When ordered HgSn$_{0.5}$Ge$_{0.5}$As$_2$ [I$\bar{4}$2m] is calculated with HSEsol, the calculated band gap is 0.0 eV.

We ran r²SCAN on LiUN$_2$ [I4$_1$/amd] and found that its calculated band gap is 0.6 eV.

We ran r2SCAN+U on W$_3$O$_7$F [Cmmm] and found that its calculated band gap is 0.0 eV.

When C$_{14}$H$_{10}$CuN$_2$O$_8$ [P$\bar{1}$] is calculated with HSE, the calculated band gap is 3.0 eV.

When SrPdAu [C2/m] is calculated with r²SCAN, the calculated band gap is 0.0 eV.

We ran r²SCAN on Ca$_2$Pd$_3$As [R$\bar{3}$m] and found that its calculated band gap is 0.0 eV.

We ran r²SCAN on SrIrSn$_2$Ge [I4mm] and found that its calculated band gap is 0.0 eV.

When the (010) Ta$_4$W$_3$ surface [Cm] (6.4 Å film) is calculated with HSEsol, the calculated band gap is 0.0 eV.

When GaAlB$_3$N$_5$ [R3m] (-0.75% biaxial strain in the (0001) plane) is calculated with HSEsol, the calculated band gap is 3.4 eV.

When ordered CaAs$_{0.25}$P$_{2.75}$ [P1] is calculated with GLLB-SC, the calculated band gap is 2.1 eV.

We ran HSE on Fr$_2$PtH$_4$ [I4/mmm] and found that its calculated band gap is 3.2 eV.

We ran HSE on Li$_6$CuCl$_8$ [I4/mmm] and found that its calculated band gap is 2.3 eV.

When C16H20Gd2O20S2 [P-1] is calculated with HSE, the calculated band gap is 4.7 eV.

We ran r2SCAN-L on Hf$_2$SnS$_4$Te$_2$ [Cm] and found that its calculated band gap is 0.0 eV.

When YCrO3 [Pnma] is calculated with HSE, the calculated band gap is 4.4 eV.

When C$_6$H$_8$Cl$_4$Hg$_2$N$_2$ [P$\bar{1}$] is calculated with r2SCAN+D3(BJ), the calculated band gap is 3.0 eV.

When Ra$_3$Ba$_4$AcCoHf$_7$O$_{24}$ [P3] is calculated with r²SCAN, the calculated band gap is 2.3 eV.

Experimentally, GaF3 (R-3c) has a band gap of 9.8 eV. We ran GW (G0W0 from r2SCAN) on alpha-GaF$_3$ and found that its calculated band gap is 10.2 eV.

When Rb$_3$PbCl$_5$ [Pnma] is calculated with HSE, the calculated band gap is 5.4 eV.

In experiments on unstrained Mn2CoGa (F-43m), the band gap is 0 eV (metallic, no gap). When Mn$_2$CoGa [F$\bar{4}$3m] (+2.4% biaxial strain in the (111) plane) is calculated with PBEsol+SOC, the calculated band gap is 0.0 eV.

Experiment gives Mn2V2O7 (beta, monoclinic thortveitite-like, C2/m) a band gap of 1.75 eV (powder, UV-vis diffuse reflectance). We ran HSE on alpha-Mn$_2$V$_2$O$_7$ [P$\bar{1}$] and found that its calculated band gap is 2.2 eV.

We ran HSE on Zr$_2$FePtAs$_2$ [I$\bar{4}$2d] and found that its calculated band gap is 1.6 eV.

When C$_{12}$H$_8$CdN$_2$O$_5$ [P$\bar{1}$] is calculated with HSE, the calculated band gap is 3.5 eV.

When K$_2$PdO$_3$ [C2/m] is calculated with GGA-PBEsol, the calculated band gap is 0.6 eV.

We ran HSE on CsAgMgTe2 [I-4m2] and found that its calculated band gap is 2.6 eV.

We ran r²SCAN on Mn$_5$Ga$_3$ [Cmmm] and found that its calculated band gap is 0.0 eV.

We ran HSE on Cu$_2$CdSiO$_3$Se [Cm] (remark: doubtful) and found that its calculated band gap is 0.6 eV.

When NiAu5In4 [C2/m] is calculated with r²SCAN, the calculated band gap is 0.0 eV.

We ran HSE on Ba2RhCuSb2 [P-6m2] and found that its calculated band gap is 0.0 eV.

We ran HSE on MgAu$_5$Ag$_2$ [I4/mmm] and found that its calculated band gap is 0.0 eV.

When K$_3$Ca$_2$SnCl$_9$ [P$\bar{3}$m1] is calculated with r2SCAN+rVV10, the calculated band gap is 4.1 eV.

When Rb$_2$TlCrBr$_6$ [P2$_1$/c] is calculated with r2SCAN+U+rVV10, the calculated band gap is 1.9 eV.